First-principles data

Calculations on Zr2Pd9Bi in P4/mmm with r2SCAN yield a 6p-projected electron count per Bi site in the occupied bands of 3.1 and a normalized first moment of the occupied Bi 6p projected density of states about E<sub>F</sub> of -4.36 eV.
With r2SCAN+rVV10, we obtain for orthorhombic RbH<sub>2</sub>SBr in Pmma a ⟨q<sub>Bader</sub>⟩(Rb) of 0.85 e, a ⟨q<sub>Bader</sub>⟩(H) of 0.05 e, a ⟨q<sub>Bader</sub>⟩(S) of -0.17 e and a ⟨q<sub>Bader</sub>⟩(Br) of -0.78 e.
With r2SCAN+rVV10, we obtain for tetragonal Ba<sub>2</sub>MgAg<sub>3</sub>Sb<sub>4</sub> in P-4m2 a shear modulus of 25.9 GPa, an elastic modulus of 67.2 GPa, a negative ratio of transverse to axial strain of 0.30, a ρ of 6.73 g cm⁻³, a K of 55.5 GPa and an A^U of 0.15.
Calculations on holes in the valence band of epsilon-thulium sesquisulfide with r2SCAN + spin-orbit coupling yield a Seebeck coefficient α for a doping density of 1e+18/cm³ at 300 K of 536 μV K⁻¹, a Seebeck coefficient α for a doping density of 1e+19/cm³ at 300 K of 342 μV K⁻¹, a Seebeck coefficient α for a doping density of 1e+20/cm³ at 300 K of 173 μV K⁻¹ and a Seebeck coefficient α for a doping density of 1e+21/cm³ at 300 K of 75 μV K⁻¹.
With r2SCAN+rVV10, we obtain for Pm-3m AuZn(100) on R-3m BaSiF6(10-10) a shortest interfacial contact distance of 2.33 Å and an interfacial dipole energy of 0.61 eV.
With r2SCAN+rVV10, we obtain for monoclinic FrTl<sub>2</sub>IF<sub>2</sub> in P2<sub>1</sub>/m a zz component of the Fr electric-field-gradient tensor in its principal axis system of 18.4 ×10²¹ V/m², an asymmetry parameter of the electric field gradient at Fr of 0.95, a zz component of the I electric-field-gradient tensor in its principal axis system of 8.64 ×10²¹ V/m², an asymmetry parameter of the electric field gradient at I of 0.65, an I NQCC (absolute value) of 144 MHz and a maximum iodine nuclear quadrupole resonance (NQR) frequency of 40.3 MHz.
Calculations on monoclinic AgZn<sub>3</sub>Al<sub>4</sub> in C2/m with r2SCAN yield a ħω_p (intraband, unscreened) of 8.45 eV, a lowest of the three principal unscreened plasma energies of 7.72 eV, a lowest plasmon energy of 13.88 eV, a localised surface plasmon Q factor (−ε<sub>1</sub>/ε<sub>2</sub>) for 633 nm light of 1.4, a solar absorptivity of the opaque material of 14 % and a daylight transmission at 10 nm thickness of 9 %.
With PBEsol, we obtain for cubic SnB<sub>3</sub>O<sub>6</sub> in Pa-3 a magnetic moment per atom of 0.00 μB per atom.
With r2SCAN, we obtain for Hf2TaRu5B2 in P4/mbm a real dielectric function ε<sub>1</sub>(633 nm) of 23 and an imaginary part of the dielectric constant at a wavelength of 633 nm of 25.
Calculations on beta-GeS2 in P21/c with r2SCAN+rVV10 yield an avg. on-site spring constant k of Ge of 272 N/m and an avg. on-site spring constant k of S of 156 N/m.
Calculations on monoclinic silver(I) molybdate (Ag<sub>2</sub>MoO<sub>4</sub>) in Cm with HSE06 yield a computed E<sub>g</sub>^dir of 3.44 eV and a computed band gap with SOC of 3.01 eV. In the lab, Ag2MoO4 (Fd-3m) shows an optical gap of 3.38 eV (the highest of five samples, the lowest being 3.30 eV, at an unstated temperature, by diffuse reflectance, on a powder).
With r2SCAN+U, we obtain for rhombohedral SmFe3B4O12 in R32, no. 155 a B<sub>0</sub> of 181 GPa.